Simulation summary

Ca4Ni3In16 [P4/mmm] by r2SCAN → atomic volume 23.1 Å^3/atom
Pb2MnAlO2(BO3)2 [P21/c] by r2SCAN+U → atomic volume 12.1 Å^3/atom
AgBiSe₂ [P3̄m1, No. 164] by r2SCAN shifted to the HSE06 gap + spin-orbit coupling → long-wavelength refractive index 4.57, ε∞ 20.9, n(589 nm) 3.91, zero-frequency electronic birefringence Δn(0) 0.086, birefringence at a wavelength of 589 nm 1.014, direct optical absorption onset E_onset at 1 μm⁻¹ 1.05 eV
InHfRuO6 [P42nm] by r2SCAN → average QTAIM charge of In 2.02 e, average QTAIM charge of Hf 2.74 e, average QTAIM charge of Ru 2.22 e, average QTAIM charge of O -1.16 e
Li₁₄N₉Tc₂ [P3̄, No. 147] by r2SCAN → net magnetization 0.046 T, electron spin polarisation at εF 98 %
GeS₂ [P4₂/nmc, No. 137], CB electrons by r2SCAN + spin-orbit coupling → Seebeck coefficient α for a doping density of 1e+18/cm³ at 300 K -316 μV/K, Seebeck coefficient α for a doping density of 1e+19/cm³ at 300 K -139 μV/K, Seebeck coefficient α for a doping density of 1e+20/cm³ at 300 K -54 μV/K, Seebeck coefficient α for a doping density of 1e+21/cm³ at 300 K -56 μV/K
RuY₂Zr [Imm2, No. 44] by r2SCAN → 400–700 nm absorption cross section per volume of a sphere in water in the small-particle limit 16 μm²/μm³, 700–1350 nm absorption cross section per volume of a sphere in water in the small-particle limit 5.4 μm²/μm³
AgZn2F5 [Cmcm] by r2SCAN → B/G 3.59, longitudinal elastic wave velocity (vl) 4.38 km s⁻¹, shear-wave speed cs 1.97 km s⁻¹, Debye sound velocity vD 2.23 km s⁻¹, Debye temperature 283 K, minimum lattice thermal conductivity 0.84 W/m-K
LaO₆Y₃ [Ia3̄, No. 206] by r2SCAN → D_calc 5.29 g cm⁻³, energy relative to competing phases 26 meV/atom, crystal binding energy relative to isolated atoms 7.13 eV atom⁻¹
Br₂I₄In₂Np [C2/m, No. 12] by r2SCAN+rVV10 → conduction-band effective mass 6.00 m0
2-MnP₄ [P1̄, No. 2], -1% (010) biaxial strain by HSE06 → a-axis lattice constant 5.019 Å, b lattice parameter 5.790 Å, cell parameter along the c axis 5.756 Å, D_calc 4.238 g cm⁻³, ⟨dNN⟩ 2.182 Å, minimum first-shell coordination distance d_min of P 2.156 Å; vs observed: MnP4 (P-1): a = 5.861, b = 5.104, c = 5.836 Å (diffraction, on the paper's own axes); unstrained MnP4 (triclinic 2-layer (2L), P-1): density = 4.065 g/cm³ (298 K, X-ray density)
ZnMoO4 [P21/c], at 300 K by r2SCAN → heat-carrier mean free path (median) 11 nm, median phonon group velocity (heat-carrying modes) 2.0 km s⁻¹, median relaxation time τ of the heat carriers 5.6 ps
KLiTe₃Zr [P2₁/m, No. 11] by r2SCAN+rVV10 → E(VB) − E(VB−1) 0.00 eV
ZnSnP2 [P-4m2], (100) surface, ending in half a plane of SnP over ZnP by r2SCAN → Δz of surface Sn (positive away from the slab center) -0.26 Å, Δz of surface P (positive away from the slab center) -0.62 Å
CoPd₂Sc₅ [Pbam, No. 55] by r2SCAN → closest Sc–Co contact distance 2.58 Å, closest Sc–Pd contact distance 2.79 Å
CuTl₅Y [P4/mmm, No. 123] by PBEsol → lowest optical phonon frequency at Γ (imaginary shown as negative) 42.73 cm^-1
BeF₄Tl₂ [Pnma, No. 62], CB electrons by r2SCAN + spin-orbit coupling → Seebeck coefficient α for a doping density of 1e+18/cm³ at 300 K -523 μV/K, Seebeck coefficient α for a doping density of 1e+19/cm³ at 300 K -328 μV/K, Seebeck coefficient α for a doping density of 1e+20/cm³ at 300 K -152 μV/K, Seebeck coefficient α for a doping density of 1e+21/cm³ at 300 K -56 μV/K
Hf3TiIr4 [Imm2], -0.5% biaxial strain in the (100) plane by r2SCAN → lowest optical phonon frequency at Γ (imaginary shown as negative) 56.07 cm^-1
C₂CrMoTaV [Pm, No. 6], (2,2) superlattice by r2SCAN+rVV10 → atomic volume 11.6 Å^3/atom
rutile (O₂Ti), magnesium-hydrogen pair (Mg(Ti)–Hᵢ) by HSE06 (remark: sensitive to the host's soft mode) → metastable (0/−1) charge transition level above the VBM 0.28 eV, metastable (0/−1) charge transition level below the CBM 3.10 eV
AcAgS₃Sr [Cmcm, No. 63] by r2SCAN+rVV10 → theoretical minimum direct band gap 2.60 eV, theoretical fundamental gap including spin–orbit effects 2.40 eV
Br₃H₃NSc [P1̄, No. 2], (010)-oriented surface, top layer Br, then Br and H, from the bulk band edges by r2SCAN+rVV10 → surface ionization energy 7.46 eV
Y(OH)Se [P21/m] by r2SCAN → theoretical Eg 2.54 eV
NpPb₂S₄ [Pbam, No. 55] by r2SCAN+rVV10 shifted to the HSE06 gap → theoretical excess of the optical onset over the energy gap 0.32 eV, direct optical absorption onset E_onset at 10 μm⁻¹ 3.17 eV, α_dir(589 nm) 3.0 per μm, ideal solar cell efficiency for a 0.5 μm thick absorber with direct absorption only 21.5 %